DFT results

[r2SCAN] Y2Mg3Au4 (P-3m1): energy of formation = -0.70 eV per atom
[r2SCAN] Cu2CoSe4 (C2/m): states at the Fermi level = 0.44 per eV per atom
[r2SCAN+rVV10] Ni3Te2 (C2/m, No. 12): width of hyperbolic range = 0.00 eV, mean interband ε2 from 800 to 2500 nm = 28
[r2SCAN] Na6OCl4 (R-3c, No. 167): energy above hull = 44 meV/atom, cohesive energy = 3.17 eV/atom, density = 2.15 g/cm³
[r2SCAN] ordered ScW0.5Mo0.5 (P4mm, No. 99): energy of formation = 0.06 eV per atom
[r2SCAN] NiCaSiN (P4/nmm, No. 129): bulk modulus = 127 GPa
[r2SCAN] Au5HfSc4 (P4/mmm, No. 123): sizes of spin moments (with spin-orbit coupling, Hf) = 0.26 μB, net spin moment (with spin-orbit coupling) = 0.52 μB per formula unit
[r2SCAN with HSE06 band edges] Rb2SbB3O8 (P21/c), Be on B's site, site 4e at 0.1 0.17 0.71: zero phonon line (electron capture at charge 0) = 4.02 eV, relaxation energy (electron capture at charge 0) = 1.52 eV, mean phonon energy (electron capture at charge 0) = 87 meV, lower bound on the Huang Rhys factor (electron capture at charge 0) = 17.5, classical barrier to nonradiative capture (electron capture at charge 0) = 1.03 eV, emission peak if radiative (electron capture at charge 0) = 2.50 eV
[r2SCAN+rVV10] Ca2GeS4 (Fddd, No. 70): distance to the next valence band = 0.27 eV
[the study of a defect (r2SCAN, against HSE06's band edges)] Ba5Si8O21 (C2/c, No. 15), N_O: defect's formation energy in mid-gap, under the growth that favours it = 1.62 eV
[TM] α-tellurium(IV) oxide (P41212, No. 92), uniaxial [001] strain of +2%: volume = 14.5 Å³ per atom [experimental value: unstrained TeO2 (P41212): volume = 14.66 Å³/atom (diffraction)]
[r2SCAN] GaHf2Ti (P4/mmm, No. 123), keeping the TiNb2Ga lattice: density of states within about 0.2 eV of the Fermi level = 1.001 states/eV per atom, Drude plasma energy (mean over directions) = 3.911 eV, Drude plasma energy (in the basal plane) = 4.006 eV, Drude plasma energy (along c) = 3.713 eV, resistivity times mean free path, ρλ (mean over directions) = 10.68 10⁻¹⁶ Ω m², resistivity times mean free path, ρλ (in the basal plane) = 10.18 10⁻¹⁶ Ω m²
[PBEsol] V4Rh4ZnIn3 (I4mm) (remark: doubtful): density of states within about 0.4 eV of the Fermi level = 0.786 states/eV per atom
[r2SCAN with HSE06 band edges] wolframite-type ScNbO4 (P2/c), Zr on Sc's site, in the growth that favours it most (remark: further charges may be stable): formation energy with Fermi level at valence band top (charge +1) = -3.93 eV
[r2SCAN+rVV10, from the Fermi surface] SnHgSr (P63mc, No. 186): mean plasma frequency = 1.43 eV
[vdW-DF2] Au5SiSb (P4/mmm, No. 123): volume = 22.0 Å³ per atom
[r2SCAN] GePO4F (Pnma, No. 62), 300 K: lattice thermal conductivity = 8.8 W/(m K), isotopically pure lattice thermal conductivity = 8.9 W/(m K), lattice thermal conductivity in 100 nm grains = 6.0 W/(m K), lattice thermal diffusivity = 3.6 mm²/s, isochoric heat capacity = 2.47 MJ/(m³ K), heat capacity weighted anharmonic linewidth percent of frequency = 1.7
[r2SCAN with HSE06 band edges] GaMg2AgS4 (I-42m, No. 121), V_Mg: zero phonon line (electron capture at charge -1) = 1.69 eV, relaxation energy (electron capture at charge -1) = 0.36 eV, mean phonon energy (electron capture at charge -1) = 35 meV, lower bound on the Huang Rhys factor (electron capture at charge -1) = 10.2, classical barrier to nonradiative capture (electron capture at charge -1) = 1.26 eV, emission peak if radiative (electron capture at charge -1) = 1.34 eV
[r2SCAN] Ir3WV2 (P4/mmm, No. 123): states at Fermi level with spin-orbit coupling = 0.88 per eV per atom, cohesive energy with spin-orbit coupling = 6.46 eV/atom
[r2SCAN] Pt2Rh3Ru4 (C2/m, No. 12): width of hyperbolic range = 0.00 eV, mean interband ε2 from 800 to 2500 nm = 113
[HSE06 with spin–orbit coupling] barium monogermanide (BaGe) (Cmcm, No. 63): undoped Seebeck coefficient with scattering by density of states (300 K) = 33 μV/K, undoped Seebeck coefficient with scattering by density of states (600 K) = 45 μV/K, undoped Seebeck coefficient with scattering by density of states (900 K) = 43 μV/K
[PBEsol] MoHfGe (Pnma, No. 62), uniaxial [010] strain of +1.5% (remark: without LO-TO splitting): top optical phonon = 310 cm⁻¹
[r2SCAN] Pd6MnNb (P4/mmm, No. 123), under 10 GPa: net moment = 0.58 μB per atom
[r2SCAN] ZnFe3 (Cmmm, No. 65): density = 7.93 g/cm³, energy above competing phases = 10 meV/atom, cohesive energy = 3.87 eV/atom, states at Fermi level = 0.36 per eV per atom